First-principles data

Calculations on monoclinic C5H4Br2OS2 in C2/c (at 3 GPa) with r2SCAN+D3(BJ) yield a cell parameter a of 14.30 angstrom, a unit-cell edge length b of 7.667 angstrom, a lattice parameter c of 6.781 angstrom, a D_calc of 2.817 g/cm3, a nearest-neighbor distance averaged over all atoms of 1.361 angstrom and a d_min(S–first shell) of 1.728 angstrom. Experiment gives C5H4Br2OS2 (C2/c) a = 14.903, b = 7.88, c = 7.401 Å (single crystal, 100 K, single-crystal diffraction, on the paper's own axes).
With r2SCAN+rVV10 shifted to the HSE06 gap, we obtain for orthorhombic InAsS3 in Cmc2_1 a static index of refraction (electronic only) of 3.14, an optical permittivity ε_opt of 9.84, a refractive index n (λ = 589 nm) of 3.77, a long-wavelength Δn of 0.281, a birefringence at 589 nm of 0.363 and a lowest photon energy with direct absorption coefficient α_dir ≥ 1 μm⁻¹ of 2.12 eV.
With mBJ, we obtain for orthorhombic TlGaTe2 in Ama2 a theoretical smallest direct gap of 1.397 eV.
With DFT-LDA, we obtain for orthorhombic Ba2Ti2PN3 in Imma a DOS within ~0.4 eV of E_F of 0.101 states/eV per atom.
Calculations on monoclinic YMg9Pd3 in C2/m with r2SCAN meta-GGA yield a bulk resistivity times mean free path along the axis where the product is largest of 18.7 ×10⁻¹⁶ Ω m².
With r2SCAN+rVV10, we obtain for triclinic NbVS3 in P-1 a V/N of 17.3 Å^3/atom.
Calculations on rhombohedral InAl4Sb5 in R3m with MS0 yield an electron effective mass of 0.26 m_e.
With r2SCAN+U, we obtain for monoclinic Y2Cr2O7 in C2/m an energy above the ground-state hull of 107 meV atom⁻¹ and a D_calc of 4.19 g/cm3.